First-principles data

monoclinic C₆H₁₂MnN₈O₂ in C2/c / r2SCAN+rVV10 / volume per atom 9.4 Å³/atom; vs experiment: volume 10.11 Å³/atom (99 K, diffraction)
tetragonal ZnPd₂Sc in I4/mmm / r²SCAN / volume per atom 15.6 Å³/atom
orthorhombic Pd₅RhZr₂ in Pbam / r²SCAN / volume per atom 15.8 Å³/atom
monoclinic GaAu₃Mn in P2₁/m / PBEsol / volume per atom 16.0 Å³/atom
hexagonal Zn₆Pt₃Sr₂ in P6̄2m / r²SCAN / volume per atom 19.6 Å³/atom
orthorhombic Pt₂Mg₈Ge in Immm / r²SCAN / volume per atom 18.6 Å³/atom
hexagonal hafnium lead carbide in P6₃/mmc, biaxially strained by -0.75% in the (0001) plane / N12 / volume per atom 17.2 Å³/atom
SnAs2O5 in C2/c / r2SCAN+rVV10 / volume per atom 12.9 Å³/atom
tetragonal NiHfY in P4/nmm / r²SCAN / volume per atom 21.5 Å³/atom
monoclinic ZrK₂CsBr₈ in P2/m / r2SCAN+rVV10 / volume per atom 38.4 Å³/atom
monoclinic Al₂BeCuHf₂ in C2/m / r²SCAN / volume per atom 15.4 Å³/atom
tetragonal ZnRh₆Fe in P4/mmm / r²SCAN / volume per atom 13.6 Å³/atom
orthorhombic GaMoNbSc in Cmm2 / HSE03 / volume per atom 17.6 Å³/atom
trigonal CrCeSbO₆ in P3̄1c / r2SCAN+U / volume per atom 12.5 Å³/atom
YHf3N3 in R-3m / r²SCAN / volume per atom 14.0 Å³/atom
cubic Ge₃₂TeSe₃₁ in Pm3̄m / r²SCAN / volume per atom 22.3 Å³/atom
hexagonal Sr₃C₃Te in P6̄m2 / r²SCAN / volume per atom 24.3 Å³/atom
monoclinic SnThTl₂S₄ in P2/m / r2SCAN+rVV10 / volume per atom 27.6 Å³/atom
monoclinic NiMoB₂ in P2₁/m / r²SCAN / volume per atom 9.2 Å³/atom
orthorhombic PdRb₂SSe in Imm2 / PBEsol / volume per atom 27.1 Å³/atom
V3Cu in Cmmm / MS-B86bl / volume per atom 12.9 Å³/atom
triclinic C₇H₉N₂NaO₆ in P1̄ / r2SCAN+rVV10 / volume per atom 9.1 Å³/atom
orthorhombic GaSc₂Y in Cmcm / r²SCAN / volume per atom 24.2 Å³/atom
AgRu(SO4)2 in C2/m / r²SCAN / volume per atom 12.7 Å³/atom